Computed values

Q: What does EAM (force field) give for Al (space group Fm-3m) (-1.5% biaxial strain in the (001) plane)?
A: The E(ε) − E(0) is 2.576 meV/atom and the direction-averaged in-plane stress σip (positive for tension) is -1.670 GPa.

Task: estimate the r²SCAN+rVV10 result for the hexagonal antiperovskite Ba3SbN (10-11) surface (remark: may be polar).
Answer: surface energy 0.65 J m-2

Task: estimate the r²SCAN result for hexagonal Zr5Rh3 (space group P6_3/mcm).
Answer: atomic volume 19.2 Å³/atom

Task: estimate the r²SCAN result for filled skutterudite YFe4P12.
Answer: ρ 4.87 g/cm3, decomposition energy (negative if stable) 31 meV/atom, atomisation energy per atom 4.27 eV atom⁻¹ and DOS at the Fermi level 0.37 per eV per atom

Q: What does r²SCAN+U fit to orders, Monte Carlo give for orthorhombic Cs3Co2O5 (space group P2_12_12_1) (transition: Curie)?
A: The Curie point from a fit to magnetic orderings is 436 K.

Q: What does r²SCAN+rVV10 give for RhSCl (space group F-43m)?
A: The ΔHf is -0.76 eV atom⁻¹.

Task: estimate the PET-OMAD-S (machine-learned potential) result for half-Heusler HfNiSn (space group F-43m).
Answer: average κL at 300 K 14.68 W/(m K) and mean κ_lat of the monoisotopic crystal at T = 300 K 15.02 W/(m K)
As measured, it has a thermal conductivity of 12 W/(m K) (300 K).

Q: What does perturbation theory (r²SCAN) give for tetragonal AgBI4 (space group I-4) (temperature: 300, bands: hse06, carriers: holes, doping: 19)?
A: The clamped-ion permittivity ε∞ used for AMSET transport calculations is 4.3.

Q: What does r²SCAN+rVV10 give for rhombohedral Li2Mg(CO3)2 (space group R-3)?
A: The atomic volume is 8.9 Å³/atom.

Task: estimate the r²SCAN+rVV10 result for monoclinic Cu2Si2S5 (space group C2).
Answer: net magnetization 0.00 μB per atom

Task: estimate the HSE result for tetragonal BaB2Se4 (space group I4/m).
Answer: theoretical smallest direct gap 3.22 eV

Q: What does r²SCAN give for monoclinic TiVO(PO4) (space group C2/c)?
A: The ΔHf is -2.69 eV atom⁻¹.

Q: What does GW (G0W0 from PBE) give for hexagonal Na3Sb (space group P6_3/mmc) (-2% isotropic strain within the (0001) plane)?
A: The theoretical smallest valence-to-conduction band gap at the same k-point is 0.988 eV.
In the lab, Na3Sb (hexagonal, P63/mmc) shows a band gap of 1.1 eV (n-type photocathode).

Task: estimate the PET-OMAD-S (machine-learned potential) result for Ta3NbC4 (space group I4/mmm).
Answer: atomic volume 11.0 Å³/atom

Task: estimate the r²SCAN+U result for Fe3TiO6 (space group P1).
Answer: atomic volume 10.3 Å³/atom

Q: What does r²SCAN+U+rVV10 give for tetragonal Tl6VI8 (space group I4/mmm) (remark: the magnetic order is undecided)?
A: The net magnetization is 0.20 μB per atom.

Task: estimate the evGW0 result for Tl4GeO4 (space group I-4).
Answer: theoretical bandgap energy 3.51 eV

Task: estimate the HSE result for trigonal ZnGeSe2 (space group P3m1).
Answer: theoretical smallest direct gap 1.87 eV

Q: What does an independent-particle absorption spectrum (r²SCAN+D4, shifted to HSE06's gap) give for orthorhombic SbSBr (space group Pnma) (remark: by direct transitions alone, 0.22 eV above the indirect gap)?
A: The photon energy at α = 1 × 10⁴ cm⁻¹ is 2.63 eV.

Q: What does r²SCAN give for tetragonal V5Ge2Si (space group I4/mcm)?
A: The atomic volume is 13.4 Å³/atom.

Task: estimate the GGA-PBE result for monoclinic Li2V5F12 (space group P2).
Answer: net magnetization 0.47 μB per atom

Task: estimate the r²SCAN, averaged at 300 K result for Ga2PSe (space group P-3m1).
Answer: average effective mass of holes 0.30 m₀

Task: estimate the r²SCAN, of the electrons alone, at long wavelengths result for monoclinic LiCa4(BO3)3 (space group Cc).
Answer: RI 1.705 and birefringence Δn 0.037

Q: What does WC give for trigonal BeZnS2 (space group P3m1) (uniaxial strain ∥ [0001]: +3%, transverse dimensions constant)?
A: The orientationally averaged effective hole mass (harmonic average) is 0.524 m₀, the E(ε) − E(0) is 8.058 meV/atom and the uniaxial stress (tension positive) is 5.367 GPa.